Simulation summary

When Cs2Sr(SeO3)2 (R-3m) is calculated with r2SCAN shifted to the HSE06 gap, the refractive index at long wavelengths is 1.73, the electronic permittivity is 2.99, the refractive index at 589 nm is 1.75, the birefringence at long wavelengths is 0.112, the birefringence at 589 nm is 0.121 and the Abbe number is 42.
We ran r2SCAN on the (10-10) hexagonal PrLiGe surface (P-62m, #189) (6.2 Å film) (remark: doubtful: the cell isn't fully relaxed) and found that its work function is 2.75 eV.
We ran r2SCAN+SOC on rhombohedral Ag3LaSe3 (R-3, #148) and found that its undoped Seebeck coefficient with scattering by density of states (900 K) is -727 μV/K.
We ran r2SCAN+rVV10 on monoclinic C7H7CuNO6 (C2/c, #15) and found that its bulk modulus is 37 GPa.
When non-crystalline Co40Fe40B20 is calculated with r2SCAN (remark: a learned potential made the glass), the harmonic heat capacity (100 K) is 0.231 J/(g K), the harmonic heat capacity (150 K) is 0.328 J/(g K), the harmonic heat capacity (200 K) is 0.386 J/(g K), the harmonic heat capacity (250 K) is 0.423 J/(g K), the harmonic heat capacity (300 K) is 0.447 J/(g K) and the harmonic heat capacity (400 K) is 0.475 J/(g K).
When tetragonal Ni2LaGe2 (I4/mmm, #139) is calculated with PET-OMAD-S (machine-learned potential), the lowest optical phonon at the zone centre (negative if imaginary) is 58.51 cm⁻¹.
When orthorhombic Pb2SiO4 (Pnma, #62) (at 5 GPa) is calculated with r2SCAN, the longest distance from O to its first shell of neighbours is 1.644 Å and the change in volume is -8.170 %.
When tetragonal Sn4Pd15V (P4/mmm, #123) is calculated with r2SCAN, the mean Bader charge (V) is 1.29 e, the mean Bader charge (Pd) is -0.32 e and the mean Bader charge (Sn) is 0.87 e.
Experiment gives B4C (R-3m) a bulk modulus of 233.3 GPa (rhombohedral boron carbide, ceramic, 300 K, resonant ultrasound spectroscopy). When rhombohedral B4C (R-3m) is calculated with revTPSS, the bulk modulus is 231 GPa.
We ran r2SCAN on tetragonal IrNiTa2 (I4/mmm, #139) and found that its field gradient's asymmetry (Ta) is 0.00, its field gradient Vzz (Ni) is -2.38 ×10²¹ V/m² and its field gradient's asymmetry (Ni) is 0.00.
When K4TcO5 (I4) is calculated with r2SCAN, the electrons per atom (filled shells, K 3p) is 5.9, the band centre from the valence band top (filled shells, K 3p) is -14.27 eV, the electrons per atom (filled shells, Tc 4d) is 4.4, the band centre from the valence band top (filled shells, Tc 4d) is -5.80 eV, the electrons per atom (filled shells, O 2p) is 5.0 and the band centre from the valence band top (filled shells, O 2p) is -3.74 eV.
We ran r2SCAN+SOC on tetragonal Pt2FeCr (I-4m2, #119) and found that its orbital moments (spins along c, Cr) is 0.068 μB, its orbital moments (spins along a, Cr) is 0.049 μB and its orbital moments (spins along a, Fe) is 0.060 μB.
We ran r2SCAN on the (111) cubic Al2V3C surface (P4_132, #213) (V3C3-terminated, with 3 V beneath) and found that its work function is 4.33 eV.
When orthorhombic HgBr2·H2O (Cmc2_1, #36) is calculated with r2SCAN+rVV10 shifted to the HSE06 gap, the refractive index at 589 nm (along a) is 2.17, the refractive index at 589 nm (along b) is 1.66 and the refractive index at 589 nm (along c) is 1.67.
When monoclinic NpAg3S4 (P2/c, #13) is calculated with r2SCAN, the states at Fermi level with spin-orbit coupling is 0.46 per eV per atom.
When orthorhombic Au2AgZr (Pmmn, #59) is calculated with r2SCAN, the interband ε2 (0.5 eV) is 56, the interband ε2 (0.75 eV) is 33, the interband ε2 (1 eV) is 27, the interband ε2 (1.25 eV) is 23, the interband ε2 (1.5 eV) is 19 and the interband ε2 (2 eV) is 19.